Q: What does rVV10 give for AlGaSnI6 (R3, rhombohedral) (uniaxial strain ∥ [1-100]: -0.5%)?
A: The lowest optical phonon at the zone centre (negative if imaginary) is 25.81 cm⁻¹.

Q: What does r²SCAN with spin–orbit coupling give for positive charge carriers (holes) in CdZnSn2Sb4 (I-4, tetragonal) (remark: The undoped crystal's own electrons and holes change the coefficient by 10 μV/K or more up to 10¹⁹ per cm³ at 300 K, up to 10¹⁹ at 600 K and up to 10²⁰ at 900 K, and the second set's often at heavier doping and lower temperature too. Those values, of which some even have their sign reversed, hang on the gap, and on giving electrons and holes the same relaxation time. r2SCAN usually makes a gap too narrow)?
A: The Seebeck coefficient at 600 K (doping 1e+18 per cm³) is -77 μV/K, the Seebeck coefficient at 600 K (doping 1e+19 per cm³) is 79 μV/K and the Seebeck coefficient at 600 K (doping 1e+20 per cm³) is 128 μV/K.

Task: estimate the r²SCAN+rVV10 with HSE06 band edges result for F-43m InSb(100) on P-4m2 CdZnTe2(001) [zincblende (100)], fit 4 (remark: not checked against measurements).
Answer: valence offset (film less substrate) 0.43 eV and conduction offset (film less substrate) -1.01 eV

Q: What does r²SCAN give for a random alloy of SrIn0.75Y1.25O4 (Pnma)?
A: The volume is 14.1 Å³/atom.

Task: estimate the r²SCAN result for BaRu2Ge2 (Fddd, orthorhombic).
Answer: volume 21.6 Å³/atom

Q: What does r²SCAN+U give for Ni2Co(PO4)2 (P2_1, monoclinic)?
A: The mean on site force constant (Ni) is 192 N/m, the mean on site force constant (Co) is 167 N/m, the mean on site force constant (P) is 980 N/m and the mean on site force constant (O) is 340 N/m.

Q: What does r²SCAN0 give for orthorhombic Ba2SiO4 (Pnma)?
A: The volume is 15.8 Å³/atom.
Experiment gives it a volume of 15.84 Å³/atom (diffraction).

Task: estimate the r²SCAN result for the Cu4Ga3AlSe8(001) surface (P1, triclinic) (top layer Se, then Ga, Se and Al, from the bulk band edges).
Answer: surface electron affinity 4.41 eV

Q: What does r²SCAN+rVV10 give for Rb3KAu2As2 (Pm)?
A: The elastic constant (C11) is 39.5 GPa, the elastic constant (C12) is 12.6 GPa, the elastic constant (C13) is 24.5 GPa, the elastic constant (C22) is 31.3 GPa, the elastic constant (C23) is 17.9 GPa and the elastic constant (C33) is 37.4 GPa.

Q: What does r²SCAN give for a neutral Ru vacancy (V_Ru) in MoRu7 (P-6m2, hexagonal) (3j, frac. coords. 0.5 0.5 0, μ_Ru at the Ru-rich limit)?
A: The unrelaxed formation energy is 2.88 eV and the change of net moment is 0.0 μB.

Task: estimate the AM05 result for Li3SbTe4 (I-42m, tetragonal).
Answer: volume 32.4 Å³/atom

Q: What does HSE06 give for FeCo2Ga (Fm-3m, cubic)?
A: The volume is 12.2 Å³/atom.
When it is measured, the volume is 11.80 Å³/atom (diffraction).

Q: What does r²SCAN give for PdPt9Ga2 (P4/mmm)?
A: The bulk modulus is 243 GPa.

Task: estimate the GGA-PBEsol result for CaRhNiSi2 (I-4m2, tetragonal) (uniaxial strain ∥ [110]: +1.2%).
Answer: density of states within about 0.2 eV of the Fermi level 0.572 states/eV per atom, energy relative to the unstrained cell 0.976 meV/atom and uniaxial stress, positive in tension 1.627 GPa

Task: estimate the DD-RSH-CAM result for Be on B's site in h-BN (P63/mmc) (remark: further charges may be stable).
Answer: zero phonon line (electron capture at charge 0) 5.23 eV, relaxation energy (electron capture at charge 0) 0.55 eV, mean phonon energy (electron capture at charge 0) 160 meV, lower bound on the Huang Rhys factor (electron capture at charge 0) 3.4, classical barrier to nonradiative capture (electron capture at charge 0) 10.00 eV and emission peak if radiative (electron capture at charge 0) 4.68 eV

Task: estimate the HSE06 result for Ni2CuIn2 (P3m1, trigonal).
Answer: volume 16.0 Å³/atom

Task: estimate the r²SCAN result for ordered Mg0.25Zn0.75Se (I-42m, tetragonal) (remark: signs depend on the cell's orientation).
Answer: ions' part of the Pockels coefficient (r63) 0.12 pm/V and ions' part of the Pockels coefficient (r41) 0.07 pm/V

Task: estimate the r²SCAN result for BiScSbO6 (P-31c) (remark: metallic, and in good metals electrons carry most of the heat).
Answer: bulk over shear modulus 1.95, longitudinal sound speed 6.08 km/s, transverse sound speed 3.35 km/s, mean sound speed 3.74 km/s, Debye temperature 474 K and minimum lattice thermal conductivity 1.3 W/(m K)

Task: estimate the r²SCAN+rVV10 result for the Cd (0001)–1L Sb2Te3 interface.
Answer: unrelaxed work of separation 0.489 J/m², spacing 3.19 Å, work function of the contact 3.89 eV and change of vacuum level on adding the sheet 0.270 eV

Task: estimate the PET-OMat-S (machine-learned potential) result for a S-on-Te substitution (S_Te) in Na3TeH (P6_3/mmc, hexagonal) (site fraction 1/6).
Answer: substitution energy 0.16 eV

Q: What does r²SCAN with spin–orbit coupling give for Mn2Fe21B6 (Fm-3m, cubic)?
A: The orbital moments (spins along a, Mn) is 0.008 μB.

Q: What does r²SCAN give for Y2Cu4AlSi3 (P-4m2, tetragonal)?
A: The states at the Fermi level is 0.29 per eV per atom.

Q: What does r²SCAN give for LaAuO2 (Immm, orthorhombic)?
A: The electronic permittivity is 5.31, the ionic permittivity is 6.75, the refractive index is 2.31, the birefringence is 0.335, the reflectance below the gap is 0.156 and the electronic polarisability is 10.5 Å³ per formula unit.

Q: What does HSE06 give for MoRh (P4/mmm)?
A: The calculated band gap is 0.00 eV.
When MoRh (phase not stated) is measured, the band gap is 0 eV (a metal, no gap).